NbRhGa (P63/mmc, Z = 2, Guinier powder XRD) by measurement -> unit cell volume 90.67 Å³
PbSeO4 (Pnma, Z = 4, diffraction) by measurement -> unit cell volume 344.9 Å³
TbB4 (tetragonal, P4/mbm, 20 atoms per cell) by measurement -> unit cell volume 204.2 Å³
NbC (fcc, Fm-3m, 8 atoms per cell, pyrolytic deposit) by measurement -> unit cell volume 88.72 Å³
CdCO3 (R-3m, hexagonal axes, Z = 3, diffraction) by measurement -> unit cell volume 169.8 Å³
MgF2 (tetragonal, P42/mnm, Z = 2, 298 K) by measurement -> unit cell volume 65.38 Å³
Ga2SnGeS6 (Fdd2, Z = 16, 298 K, diffraction) by measurement -> unit cell volume 3806 Å³
Tl2HgSnS4 (I-42m, Z = 2) by measurement -> unit cell volume 413.8 Å³
Rb2Au3 (Immm, Z = 2, diffraction) by measurement -> unit cell volume 285.1 Å³
CsH2SNO3 (P21/c, 32 atoms per cell, 298 K, diffraction) by measurement -> unit cell volume 474.5 Å³
Fe2O3 (corundum type (alpha), R-3c, hexagonal axes, 30 atoms per cell, single crystal, hexagonal setting, single-crystal synchrotron XRD) by measurement -> unit cell volume 301.9 Å³
CoFe2O4 (spinel, Fd-3m, 56 atoms per cell) by measurement -> unit cell volume 586.4 Å³
GeC18ClF15 (R-3, hexagonal axes, Z = 6, 173 K, diffraction) by measurement -> unit cell volume 2853 Å³
Tl2O3 (I213, Z = 16, diffraction) by measurement -> unit cell volume 1181 Å³
C18H20N2NiO4 (P-1, Z = 1, 293 K, diffraction) by measurement -> unit cell volume 418.4 Å³
HfV2O7 (Pa-3, Z = 4, diffraction) by measurement -> unit cell volume 670.6 Å³